First-principles data

Calculations on a tellurium dopant on an antimony site in MgTa2Ir3Sb3 [Cc] (site 4a at 0.27 0.42 0.75, in the growth that favours it most) with r²SCAN with HSE06 band edges yield a defect formation energy of the +1 charge state for EF at the valence band edge of 0.44 eV and a defect formation energy of the 0 charge state for EF at the valence band edge of 1.95 eV. With r²SCAN+SOC, we obtain for electrons in the conduction band of niobium dioxide (NbO2) [C2/m] (remark: The undoped crystal's own electrons and holes change the coefficient by 10 μV/K or more up to 10²⁰ per cm³ at 300 K, up to 10²¹ at 600 K and up to 10²¹ at 900 K, and the second set's often at heavier doping and lower temperature too. Those values hang on the overlap, and on giving electrons and holes the same relaxation time. r2SCAN can close a real gap. HSE06 gives these bands a gap of 0.33 eV) a thermoelectric power at room temperature and a carrier density of 1e+18 cm⁻³ of 0 uV/K, a thermoelectric power at room temperature and a carrier density of 1e+19 cm⁻³ of -3 uV/K, a thermoelectric power at room temperature and a carrier density of 1e+20 cm⁻³ of -36 uV/K and a thermoelectric power at room temperature and a carrier density of 1e+21 cm⁻³ of -53 uV/K. With HSE06, we obtain for a random solid solution of LaIn0.75Y0.25O3 [Pnma] a calculated fundamental gap including spin–orbit effects of 4.78 eV and a calculated bowing parameter b of the energy gap of 0.32 eV. With r2SCAN, we obtain for Sr2Sn [Pnma] a bulk elastic modulus of 27 GPa. Calculations on LaYRu4P4 [P4/mmm] with r2SCAN yield a mean vibrational wavenumber of the La sublattice of 93 cm⁻¹, a mean vibrational wavenumber of the Y sublattice of 135 cm⁻¹, a mean vibrational wavenumber of the Ru sublattice of 195 cm⁻¹ and a mean vibrational wavenumber of the P sublattice of 320 cm⁻¹. Calculations on Fm-3m VH2(111) on R-3c Ti2O3(0001) with r²SCAN+rVV10 yield an interface separation energy of 1.82 J/m2, a minimum atom–atom distance between film and substrate of 2.18 angstrom and a contact potential difference V_CPD of 1.04 eV. With r²SCAN+U+rVV10, we obtain for KNaCoCl4 [P2_1/m] a ΔEf of -1.7 eV per atom. Calculations on ordered AgI0.5Cl0.5 [P4/mmm] with DD-r²SCANH yield a calculated band gap Eg of 2.3 eV. With HSE06, we obtain for Ni2MnBr6 [C2/m] a calculated direct gap Eg^dir of 3.07 eV. With r²SCAN+rVV10, we obtain for Cs3As2Cl9 [P-3m1] an energy above the hull (EAH) of 0.0 meV per atom, an energy of cohesion of 3.05 eV per atom and a mass density of 3.49 g/cm³. With r²SCAN+rVV10 shifted to the HSE06 gap, we obtain for C10H12Cl2CuN4O2 [P-1] a real part of the refractive index at 589 nm with the electric field 38° off the a axis of 1.64, a real part of the refractive index at 589 nm with the electric field 25° off the b axis of 2.02 and a principal index of refraction at λ = 589 nm with vibration direction 33° from c of 2.45. With r2SCAN, we obtain for 6H-SiC (000-1) contacted by Sc3Si5 a specific interfacial energy of 1.32 J/m2. With r2SCAN, we obtain for YbNiAl2 [Cmcm] a maximum spin moment within an atomic sphere of 0.29 μB. In the lab, Ti (P63/mmc) shows a volume of 17.64 Å³/atom (diffraction). Calculations on omega-phase titanium with HSE06 yield a V/N of 17 Å3/atom. With r2SCAN, we obtain for Sc3Mg3PdPt2 [P-62m] a magnitude of the Mg quadrupole coupling constant of 2.04 MHz, a max. NQR freq. (Mg) of 0.606 MHz, an electric field gradient (EFG) Vzz at palladium nuclei of 4.57 ×10²¹ V/m², a ηQ(Pd) of 0.00, a magnitude of the Pd quadrupole coupling constant of 73.0 MHz and a max. NQR freq. (Pd) of 21.9 MHz. Calculations on Ti2SiAs3 [P-4m2] with r2SCAN yield a resistivity–mean free path product along the worst axis of 80.1 ×10⁻¹⁶ Ω m². With HSE06, we obtain for K2SnCd2Te4 [C2/m] a V/N of 36 Å3/atom. Calculations on Th7Pt3 [P6_3mc] with r2SCAN yield a modulus of rigidity of 27.5 GPa, an elastic modulus (E) of 74.4 GPa, a Poisson's ratio σ of 0.35, a mass density of 13 g/cm³, a bulk modulus (K) of 82.8 GPa and a universal elastic anisotropy index of 0.01. Calculations on amorphous Sb28Ge11Se31Te30 with r²SCAN with HSE06's shift (remark: a learned potential made the glass) yield a refractive index at a wavelength of 1550 nm of 3.674. Experimentally, SiO2 (phase not stated) has a cohesive energy of 445.8 kcal/mol. Experimentally, SiO2 (α) has a density of 2.6 g/cm³. With r2SCAN, we obtain for silica (SiO2) [P1] an energy above the hull (EAH) of 7 meV per atom, an energy of cohesion of 6.46 eV per atom and a mass density of 2.25 g/cm³. Calculations on orthorhombic GeSe (100) contacted by orthorhombic Ni2Si (100) with r²SCAN+rVV10 with HSE06 band edges (remark: this method failed a lab check: a barrier's change between two metals on one substrate) yield an electron injection barrier of 0.56 eV and a hole injection barrier of 0.78 eV. Calculations on C10H18O2 [C2] with r²SCAN+rVV10 yield an energy above the hull (EAH) of 111 meV per atom, an energy of cohesion of 4.41 eV per atom and a mass density of 1.21 g/cm³. Calculations on BaAu4Ge2 [C2/m] with r2SCAN yield a V/N of 23 Å3/atom. With r2SCAN, we obtain for La7Zn3N2 [Cmmm] a calculated band gap Eg of 0.0 eV.